Calculated properties

* β-ZrSi(111) [Cmcm, #63], Si termination above Zr: DFT-r2SCAN direction-averaged surface stress (tensile positive) 1.7 N/m
* Ni3IrTi4 [R-3m, #166], (0001) biaxial strain, ε = +0.8%: HSE03 D(E) averaged from about 0.2 eV below to about 0.2 eV above EF 0.935 states/eV per atom, strain energy 1.142 meV atom⁻¹, average in-plane stress (σxx + σyy)/2 (tensile > 0) 1.642 GPa
* UK4O5 [P-1, #2], electron transport: r²SCAN + spin-orbit coupling (remark: The electrons are so heavy that they may hop rather than move in bands, which the calculation assumes) thermoelectric power at 300 K and a carrier density of 1e+18 cm⁻³ -745 uV/K, thermoelectric power at 300 K and a carrier density of 1e+19 cm⁻³ -546 uV/K, thermoelectric power at 300 K and a carrier density of 1e+20 cm⁻³ -347 uV/K, thermoelectric power at 300 K and a carrier density of 1e+21 cm⁻³ -134 uV/K
* CaHfO3/LaGa0.5In0.5O3 on K0.5Ag0.5TaO3(001): a dielectric-dependent hybrid + spin-orbit coupling (remark: this method failed a lab check: barrier for electrons) conduction band offset of the second layer with respect to the first layer -0.910 eV
* ZrxHf1−xCuSi2 (x = 0.25) [P4/nmm, #129], randomly mixed alloy: DFT-r2SCAN volume 15.2 Å^3/atom
* LaPdZn6 [P4/mmm]: DFT-r2SCAN ρλ figure of merit along the worst transport axis 18.7 ×10⁻¹⁶ Ω m²
* HeSiO2 [R-3c, #167]: DFT-r2SCAN mean He Bader volume 10.9 Å^3, mean Si Bader volume 2.6 Å^3, mean O Bader volume 17.8 Å^3
* epsilon-VO5P [Cc, #9], absolute temperature 300 K: DFT-r2SCAN lattice thermal conductivity along the a axis within a single 100 nm grain 5.7 W/(m·K), intragranular κ_lat along the b axis (grain size 100 nm) 2.8 W/(m·K), lattice contribution to the thermal conductivity along c within one grain of size 100 nm 5.0 W/(m·K)
* AgScY2O [P4/mmm, #123]: DFT-r2SCAN real part of the dielectric constant at a wavelength of 633 nm 1.8, imaginary part of the dielectric function at 633 nm 16
* FeSbSe [P21/c, #14], absolute temperature 600 K: DFT-r2SCAN phononic part of the thermal conductivity 7.6 W/(m·K), lattice thermal conductivity κ_pure of isotopically pure material 7.7 W/(m·K), polycrystalline lattice thermal conductivity (100 nm grain size) 4.9 W/(m·K), thermal diffusivity of the lattice 3.4 mm²/s, constant-volume heat capacity 2.25 MJ/(m³ K), heat-capacity-weighted relative anharmonic linewidth (% of phonon frequency) 0.92
* Al3Nd2Ge4 [Cmce, #64]: DFT-r2SCAN plasma frequency 3.45 eV, root mean square (RMS) electron velocity on the Fermi surface 6.22 ×10⁵ m/s, ρλ 29.0 ×10⁻¹⁶ Ω m², minimum plasma energy ħω_p 2.06 eV, ħω_p (max) 4.80 eV, electrical resistivity times electron mean free path (ρ·λ) for transport along the best axis 18.6 ×10⁻¹⁶ Ω m²
* YSeF [Pnma, #62]: DFT-r2SCAN (remark: doubtful) volume 21.9 Å^3/atom [measured: volume = 21.28 Å³/atom (diffraction)]
* InBiLi4O6 [C2, #5]: DFT-r2SCAN nearest-neighbour bond length d(Bi–O) 2.10 Å, nearest-neighbour bond length d(Li–O) 2.13 Å, nearest-neighbour bond length d(In–O) 2.17 Å
* W2V2Ti [P21/m, #11]: DFT-r2SCAN 11 component of the elastic stiffness tensor in Voigt notation 291 GPa, 12 component of the elastic stiffness tensor in Voigt notation 144 GPa, 13 component of the elastic stiffness tensor in Voigt notation 141 GPa, 22 component of the elastic stiffness tensor in Voigt notation 260 GPa, 23 component of the elastic stiffness tensor in Voigt notation 160 GPa, 33 component of the elastic stiffness tensor in Voigt notation 283 GPa
* SrMg2P2O8 [P-3, #147]: DFT-r2SCAN static dielectric constant ε0 7.0
* PtGe13Si17P [Pm, #6]: DFT-r2SCAN density of states at the Fermi level 0.065 per eV per atom
* AlRb3H6 [Fm-3m, #225]: DFT-r2SCAN electric field gradient Vzz at Al 0.00 ×10²¹ V/m², electric field gradient Vzz at H 0.65 ×10²¹ V/m², asymmetry parameter η of the H EFG tensor 0.00, H NQCC (absolute value) 0.045 MHz, highest NQR transition frequency for H 0.034 MHz
* Ni2MgGe [P63/mmc, #194]: DFT-r2SCAN ε″ (interband, 3 eV) 8.8, ε″ (interband, 5 eV) 5.5
* Rh2YB2C [I4/mmm, #139]: DFT-r2SCAN lightness (L*) 76, redness (a*) 0.00, colour coordinate b* -1, C* value in CIELAB color space 1
* Rb2AsS3 [P21/c, #14]: DFT-r2SCAN ΔEf -0.90 eV atom⁻¹
* antifluorite Na2Po: r²SCAN+rVV10 mean atoms-in-molecules (AIM) charge on Na 0.82 e, mean atoms-in-molecules (AIM) charge on Po -1.63 e
* rhombohedral NiMnLa2O6 [R-3, #148]: PBEsol+DMFT largest local d moment surviving at long times in the paramagnet 2.967 Bohr magnetons, largest unscreened (instantaneous) d-shell local moment 3.156 Bohr magnetons
* TiBa2S4 [Pnma, #62], substitutional chlorine impurity at the sulfur site, direct coordinates 0.02 0.25 0.91, Wyckoff symbol 4c: DD-RSH-CAM (remark: further charges may be stable) charge-state transition level (+1/0) referenced to the VBM 2.14 eV
* Co2ThPaO8 [I-4m2]: r²SCAN+U ΔEf -2.58 eV atom⁻¹